Simulation summary

GaP (space group P42/mnm, no. 136) by PBEsol => volume per atom 21 Å^3/atom [measured: GaP (F-43m): volume 20.24 Å³/atom (diffraction)]
C14H8S6 (space group P21/c, no. 14), under 2 GPa pressure by rVV10 => volume per atom 12 Å^3/atom [measured: C14H8S6 (P21/c) at ambient pressure: volume 13.42 Å³/atom (298 K, diffraction)]
delafossite CuGaO2 by r²SCAN+D3 => volume per atom 11 Å^3/atom [measured: volume 11.32 Å³/atom (diffraction)]
Sc3ZrN4 (space group Pm-3m) by r2SCAN => volume per atom 12 Å^3/atom
Cl3CsTi (space group C2/m, no. 12) by r²SCAN+U => volume per atom 29 Å^3/atom
Pt3Ti2W (space group P3m1, no. 156), under 9 GPa pressure by r2SCAN (remark: doubtful) => volume per atom 15 Å^3/atom
Li3Sn3S8 (space group R-3m) by r²SCAN+rVV10 => volume per atom 21 Å^3/atom
LaMgPd (space group Pnma, no. 62) by r2SCAN => volume per atom 24 Å^3/atom
CaWO4 (space group I41/a) by r2SCAN => volume per atom 13 Å^3/atom [measured: volume 13.03 Å³/atom (diffraction)]
Zr4CN (space group C2/m) by r2SCAN => volume per atom 17 Å^3/atom
Cu6La2Sr (space group P6/mmm, no. 191) by r2SCAN => volume per atom 21 Å^3/atom
HfIn3Nb2Ti6 (space group Cmmm, no. 65), (001) in-plane biaxial strain of +2.4% by PET-OMat-S (machine-learned potential) => volume per atom 19 Å^3/atom
HgLaRh4 (space group F-43m, no. 216) by PBEsol => volume per atom 17 Å^3/atom
Hf2Sb3Sn (space group P-4m2, no. 115), (100) in-plane biaxial strain of +2.25% by r2SCAN => volume per atom 24 Å^3/atom
AgAuFrKTe2 (space group P-3m1, no. 164), (2,2) superlattice by PET-MAD-S 1.6 (machine-learned potential) => volume per atom 35 Å^3/atom
Cu2Al6O5(BO3)4 (space group Cm) by r2SCAN => volume per atom 11 Å^3/atom
HoLiMgN4W (space group Pc, no. 7) by r2SCAN => volume per atom 14 Å^3/atom
Cr7Mg5O16 (space group C2221, no. 20) by r2SCAN => volume per atom 10 Å^3/atom
BiCu2O4Y (space group P-6m2, no. 187), (2,2) superlattice by PBEsol => volume per atom 16 Å^3/atom
Al5CuY3 (space group P-62m, no. 189) by r2SCAN => volume per atom 20 Å^3/atom
AgInSn (space group P2/m) by PBEsol => volume per atom 22 Å^3/atom
AsGa3N2 (space group R3, no. 146), under 4.5 GPa pressure by SevenNet-l3i5 (machine-learned potential) => volume per atom 14 Å^3/atom
GeO4Si3Sr12 (space group Pm, no. 6), ε_[001] = +1.5%, uniaxial by PBEsol => volume per atom 25 Å^3/atom
AgBHg2S4 (space group Pmn21, no. 31) by r2SCAN => volume per atom 21 Å^3/atom